{"formula": "VIrCuGa", "sg": "F-43m", "xc": "HSE06", "remark": "doubtful", "calculated band gap [eV]": 0.80}
{"formula": "MgTa2O6", "sg": "P321, #150", "xc": "r²SCAN", "calculated band gap [eV]": 4.05, "observed": "MgTa2O6 (P42/mnm): band gap = 4.28 eV (absorption edge in optical transmission)"}
{"formula": "NbFeCoSi", "sg": "F-43m, #216", "xc": "PBEsol+SOC", "calculated band gap [eV]": 0.00}
{"formula": "ZnGeTe", "sg": "P3m1", "case": "on the lattice of HgGeTe", "xc": "rVV10", "calculated band gap [eV]": 0.00}